Simulation summary

* SrPbU2O8 [R-3m]: HSE06 calculated smallest direct gap 3.40 eV, calculated E_g (with SOC) 2.91 eV, calculated smallest same-k valence-to-conduction gap with SOC 3.07 eV
* zinc tin oxide Zn2Sn3O8 [C2/m, No. 12]: HSE06 calculated smallest direct gap 3.25 eV, calculated E_g (with SOC) 3.13 eV, calculated smallest same-k valence-to-conduction gap with SOC 3.25 eV
* C15H17ClO [P21, No. 4]: HSE06 calculated smallest direct gap 3.77 eV, calculated E_g (with SOC) 3.77 eV
* cadmium zinc telluride CdZnTe2 [P3m1, No. 156]: HSE06 calculated smallest direct gap 1.69 eV, calculated E_g (with SOC) 1.38 eV, calculated smallest same-k valence-to-conduction gap with SOC 1.38 eV
* Tl2MnBr3F [Immm]: HSE06 calculated smallest direct gap 2.77 eV, calculated E_g (with SOC) 2.49 eV
* Rb2CuCl7 [I4/mmm]: HSE06 calculated smallest direct gap 1.72 eV, calculated E_g (with SOC) 1.70 eV
* As2Se3 [C2/m]: HSE06 calculated smallest direct gap 1.14 eV, calculated E_g (with SOC) 1.04 eV [lab value: As2Se3 (amorphous): optical gap = 1.76 eV (300 K, liquid quenched); As2Se3 (phase not stated): smallest direct gap = 2.2 eV (single crystal, optical absorption and photoconduction)]
* rubidium barium manganese fluoride Rb3BaMn2F9 [P-3m1, No. 164]: HSE06 calculated smallest direct gap 4.75 eV
* strontium yttrium tantalum oxide Sr2YTaO6 [P21/c, No. 14]: r²SCAN+D4 calculated smallest direct gap 4.48 eV [lab value: band gap = 4.7 eV (powder, diffuse reflectance)]
* GeSiAs2 [R3m]: HSE06 calculated smallest direct gap 1.50 eV
* C28H30MnN6O8S2 [P-1, No. 2]: HSE06 calculated smallest direct gap 1.55 eV
* CaSiP2 [P41212]: HSE06 calculated smallest direct gap 1.72 eV
* Rb2KZnCl5 [I4/mcm]: HSE06 calculated smallest direct gap 5.78 eV, calculated E_g (with SOC) 5.72 eV
* MgRuO4 [P2/c]: r2SCAN calculated smallest direct gap 0.24 eV
* rubidium thallium bromide Rb2Tl3Br5 [C2/m, No. 12]: HSE06 calculated smallest direct gap 3.49 eV, calculated E_g (with SOC) 3.19 eV, calculated smallest same-k valence-to-conduction gap with SOC 3.31 eV
* iron vanadium oxide FeVO3 [C2, No. 5]: r²SCAN+U calculated smallest direct gap 1.05 eV
* C20H16Cl6N4O4 [P-1, No. 2]: HSE06 calculated smallest direct gap 1.51 eV, calculated E_g (with SOC) 1.51 eV
* K3YTe2O9 [P63/mmc, No. 194]: r2SCAN calculated smallest direct gap 3.47 eV, calculated E_g (with SOC) 3.47 eV
* Rb3NaNp3S8 [R-3m]: HSE06 calculated smallest direct gap 2.35 eV
* rock-salt RbF: HSE06 calculated smallest direct gap 7.63 eV [lab value: band gap = 10.3 eV (NaCl structure)]
* MgC2O4 [P21/c, No. 14]: HSE06 calculated smallest direct gap 5.30 eV, calculated E_g (with SOC) 5.30 eV
* C5H8AgBrN2 [C2/c, No. 15]: HSE06 calculated smallest direct gap 4.07 eV, calculated E_g (with SOC) 3.99 eV
* gallium tin oxide Ga4SnO8 [C2/m, No. 12]: HSE06 calculated smallest direct gap 4.10 eV, mass density 5.81 g/cm3, energy above the convex hull of competing phases 2 meV per atom
* cesium strontium fluoride CsSrF3 [R-3c, No. 167]: HSE06 calculated smallest direct gap 8.50 eV, calculated E_g (with SOC) 8.45 eV